We ran DFT-HSE06 on CuTeSeCl [P2_1/c] and found that its calculated min. direct gap is 1.88 eV. When K3Au3P2 [R-3m] is calculated with r2SCAN+rVV10, the calculated min. direct gap is 1.29 eV. We ran DFT-HSE06 on Mn2TaMoO6 [R3] and found that its calculated min. direct gap is 2.97 eV and its mass density is 6.95 g/cm^3. We ran DFT-r2SCAN on Hg2Pt3O8 [C2/m] and found that its calculated min. direct gap is 1.11 eV. When Rb2Ca2W3O12 [P2_13] is calculated with DFT-HSE06, the calculated min. direct gap is 5.96 eV. When BiAlTeO6 [P-31c] is calculated with DFT-HSE06, the calculated min. direct gap is 4.12 eV, the calculated E_gap with SO coupling is 3.33 eV, the mass density is 6.84 g/cm^3 and the formation energy ΔEcp relative to the most competing phases is -29 meV atom⁻¹. We ran DFT-HSE06 on Zn2AlSbTe2 [Imm2] and found that its calculated min. direct gap is 2.25 eV. When RbBeP [P6_3/mmc] is calculated with DFT-HSE06, the calculated min. direct gap is 1.68 eV and the mass density is 3.11 g/cm^3. We ran DFT-HSE06 on β-osmium tetraphosphide [P-1] and found that its calculated min. direct gap is 2.22 eV. In experiments on OsP4 (P-1), the band gap is 0.6 eV (h, triclinic, powder, 450 to 500 K, thermal gap, twice the resistivity activation energy, resistivity vs temperature). When Sn2SeBr2 [P21/m] is calculated with DFT-HSE06, the calculated min. direct gap is 1.92 eV. When beta-vanadium(V) oxide is calculated with DFT-HSE06, the calculated min. direct gap is 3.21 eV. In experiments on V2O5 (Pmmn), the smallest direct gap is 2.3 eV (powder, diffuse reflectance). When LiBeB3N4 [P-6m2] is calculated with r2SCANh, the calculated min. direct gap is 4.91 eV, the mass density is 2.03 g/cm^3 and the formation energy ΔEcp relative to the most competing phases is 44 meV atom⁻¹. We ran DFT-HSE06 on Na2La3O(BO3)3 [Cm] and found that its calculated min. direct gap is 5.12 eV. We ran DFT-HSE06 on Hg3SO4 [P2_1/m] and found that its calculated min. direct gap is 2.21 eV. When B8 magnesium telluride is calculated with DFT-HSE06, the calculated min. direct gap is 2.80 eV. Experiment gives MgTe (F-43m) a band gap of 3.5 eV (quoted in the Experimental column of Table 1). When Y2CoAlO6 [R-3] is calculated with r2SCAN+U, the calculated min. direct gap is 3.01 eV. We ran r2SCAN+rVV10 on SrEu(CO3)2 [Pm] and found that its calculated min. direct gap is 0.78 eV. We ran DFT-HSE06 on Ba2SrMoO6 [C2/m] and found that its calculated min. direct gap is 3.66 eV. We ran DFT-HSE06 on NaCl-type silver(I) fluoride and found that its calculated min. direct gap is 3.07 eV, its mass density is 6.74 g/cm^3 and its formation energy ΔEcp relative to the most competing phases is -61 meV atom⁻¹. Experiment gives it a smallest direct gap of 4.63 eV (single crystal, direct transition at zone centre) and a density of 7.076 g/cm³ (293 K). We ran DFT-HSE06 on Ba2ThGeO6 [Fm-3m] and found that its calculated min. direct gap is 5.99 eV, its calculated E_gap with SO coupling is 5.74 eV, its mass density is 7.58 g/cm^3 and its formation energy ΔEcp relative to the most competing phases is 146 meV atom⁻¹. We ran r2SCAN+rVV10 on Be3As2 (beryllium arsenide) [I4_1/acd] and found that its calculated min. direct gap is 1.00 eV. When Janus SnSeS is calculated with DFT-HSE06, the calculated min. direct gap is 2.19 eV. When AcPaO4 [I4_1/a] is calculated with DFT-r2SCAN, the calculated min. direct gap is 3.19 eV. We ran DFT-HSE06 on CdPtO3 [P6_322] and found that its calculated min. direct gap is 2.79 eV and its mass density is 8.83 g/cm^3.